r2SCAN and r2SCAN+rVV10 gives C₅H₈LiNO₄ [P1, triclinic] (remark: signs depend on the cell's orientation) an EO coefficient r52 of 0.56 pm/V, an EO coefficient r61 of -0.50 pm/V, an EO coefficient r41 of 0.48 pm/V, an EO coefficient r62 of 0.47 pm/V, an EO coefficient r43 of 0.44 pm/V and an EO coefficient r53 of 0.38 pm/V.
rev-vdW-DF2 predicts that TaBO₄ [I4₁/amd, tetragonal] has a volume per atom of 8.9 Å3/atom. Measurements on it find a volume of 8.82 Å³/atom (diffraction).
GW (G0W0@r2SCAN) predicts that CaZn₂P₂ [P3̄m1, trigonal] has a computed energy gap of 1.77 eV.
r²SCAN predicts that Cu₂ZnHfS₄ [I4̄2m, tetragonal] ((001) biaxial strain, ε = -0.8%) has a computed energy gap of 1.50 eV.
rVV10 gives half-Heusler HfCoSb [F-43m] an incompressibility of 137 GPa.
PBEsol predicts that AuGeAs2 [C2/m] has a D(E) averaged from about 0.2 eV below to about 0.2 eV above E_F of 0.333 states/eV per atom and an average Fermi velocity of 9.020 10⁵ m/s.
r2SCAN, against HSE06's band edges gives a Gaᵢ center in Zn₂SnSiP₄ [I4̄, tetragonal] a deepest defect level measured from the nearest band edge of 0.49 eV.
WC gives AlB2-type HfB₂ a D(E) averaged from about 0.4 eV below to about 0.4 eV above E_F of 0.096 states/eV per atom.